| Crystal | Symmetry | Case | observed | Method | Remark | Result |
|---|---|---|---|---|---|---|
| Ag2Al2Se3S | C2 | - | - | DFT-r2SCAN | - | stiffness matrix element C<sub>11</sub> 86.5 GPa; stiffness matrix element C<sub>12</sub> 54.0 GPa; stiffness matrix element C<sub>13</sub> 42.0 GPa; stiffness matrix element C<sub>22</sub> 82.7 GPa; stiffness matrix element C<sub>23</sub> 49.3 GPa; stiffness matrix element C<sub>33</sub> 67.2 GPa |
| Cl14 Co7 O12 Si6 | P-3 | - | - | r2SCAN+U+rVV10 | - | maximum local magnetic moment 2.66 Bohr magnetons; volume magnetization μ<sub>0M</sub> 0.00 T; ferromagnetic stabilization energy relative to the lowest competing magnetic order -1 meV per magnetic atom |
| Li1 O2 Sc1 | I4<sub>1</sub>/amd | - | - | DFT-r2SCAN | - | ρ<sub>calc</sub> 3.44 g cm⁻³; energy relative to competing phases -68 meV atom⁻¹; cohesive energy 6.06 eV atom⁻¹ |
| Na10 Sn12 Yb1 | I-43m | - | - | DFT-r2SCAN | - | stiffness matrix element C<sub>11</sub> 34.7 GPa; stiffness matrix element C<sub>12</sub> 18.4 GPa; stiffness matrix element C<sub>44</sub> 16.3 GPa |
| ordered AlP<sub>0.4</sub>As<sub>0.2</sub>Sb<sub>0.4</sub> | Imm2 | - | - | r2SCAN+D3(BJ) | - | atomic volume 24 A^3/atom |
| Ir1 Zr2 | I4/mcm | (101)-oriented surface, slab thickness = 10.6 Å | - | DFT (LDA) | - | vacuum work function 4.0 eV |
| CuRuO4 | Pnc2 | - | - | DFT-HSE06 | - | computed VBM–CBM gap 1.1 eV |
| beta-Zn<sub>3</sub>(PO<sub>4</sub>)<sub>2</sub> | P2<sub>1</sub>/c | - | Zn3(PO4)2 (C2/c): volume = 12.80 Å³/atom (diffraction) | r2SCAN+rVV10 | - | atomic volume 11 A^3/atom |
| Nb1 O4 Rh1 | P2/c | - | - | DFT-r2SCAN | - | r.m.s. amplitude of vibration of oxygen parallel to the a axis at 298 K 0.074 Å; √⟨u_b²⟩ of O at 298 K 0.074 Å; root mean square atomic displacement (O, ∥ c, 298 K) 0.070 Å |
| Cr2 Cu1 Rh3 | P4/mmm | - | - | DFT-r2SCAN | - | atomic volume 13 A^3/atom |
| Li3 Pm2 S6 Sm1 | C2/m | - | - | DFT-r2SCAN | - | atomic volume 22 A^3/atom |
| cubic PbS(111)/rhombohedral ZnGeO<sub>3</sub>(0001) interface | - | - | - | r2SCAN+rVV10 with HSE06 band edges | - | valence band offset E<sub>v</sub>(PbS) − E<sub>v</sub>(ZnGeO<sub>3</sub>) 2.90 eV |
| amorphous Ta50Y50 | - | - | - | DFT-r2SCAN | a learned potential made the glass; this method failed its lab check | total thermal conductivity at 600 K 8.14 W/(m·K) |
| Bi2 F8 Fe1 | C2/m | - | - | DFT-HSE06 | - | computed minimum vertical gap between the valence and conduction bands 3.35 eV; computed E<sub>g</sub> (with SOC) 2.70 eV |
| C1 Si2 | Cm | nitrogen atom occupying a carbon lattice site (site 1 of 4), sublattice concentration 1/12 | - | DFT-r2SCAN | - | substitution energy E<sub>sub</sub> 0.7 eV |
| Cl6 Cu2 In1 Tl1 | R-3 | at 4 GPa | - | DFT-HSE06 | - | (V − V<sub>0</sub>)/V<sub>0</sub> -15.62 % |